Simulation summary

DFT-PBE predicts that the (001) surface of CsIrPb4 [P4/nbm] has a specific surface energy of 0.18 J/m^2. DFT (r2SCAN) gives Y2Pt3Zn [P21/m] a theoretical density of 11.75 g/cm3, an energy relative to competing phases of 42 meV/atom, an atomisation energy per atom of 5.57 eV per atom and a density of states at the Fermi energy of 0.46 per eV per atom. r²SCAN with independent particles and G0W0's gap, where absorption reaches 1 per μm predicts that Li2Tl2SiO4 [C2] (gap: G0W0, wavelength: 589, thickness: 500) (remark: by direct transitions alone, 0.42 eV above the indirect gap) has an optical absorption edge taken at α = 1 μm⁻¹ of 4.97 eV. DFT-PBE gives GdScRh2 [P4/mmm] a calculated E_gap of 0.00 eV. DFT-PBE gives LaCdSn [P6_3/mmc] a cell volume per atom of 28.2 Å3/atom. PET-OMat-S (machine-learned potential) predicts that TiSiO4 [I-4m2] has a wavenumber of the lowest-lying optical phonon at the Brillouin zone centre (negative if imaginary) of 238.0 cm-1, an average lattice thermal conductivity at 300 K of 18.25 W m-1 K-1, a κ_ph(300 K) perpendicular to the c axis of 17.97 W m-1 K-1, a κ_L,c(300 K) of 18.81 W m-1 K-1 and an average lattice thermal conductivity of the isotopically pure crystal at 300 K of 18.35 W m-1 K-1. DFT (r2SCAN) gives KCaICl2 [Cmcm] an optical dielectric constant calculated with r2SCAN of 2.89. DFT-PBEsol gives YIr2Si2 [I4/mmm] a cell volume per atom of 16.2 Å3/atom. Experiment gives YIr2Si2 (P4/nmm) a volume of 16.12 Å³/atom (293 K, diffraction). r²SCAN+D4 predicts that Li3(OH)2I [Pmmn] has an E_exf per unit area of 22.4 meV Å⁻². DFT-PBE gives KLi2BSe3 [P2_1/m] a calculated direct gap E_g^dir of 2.73 eV. r²SCAN+D4 gives ScNbS2Br5 [C2/m] a magnetic moment per atom of 0.00 μB/atom. PET-OMAD-S (machine-learned potential) predicts that Y3CuAu2 [P-3m1] has a cell volume per atom of 21.7 Å3/atom.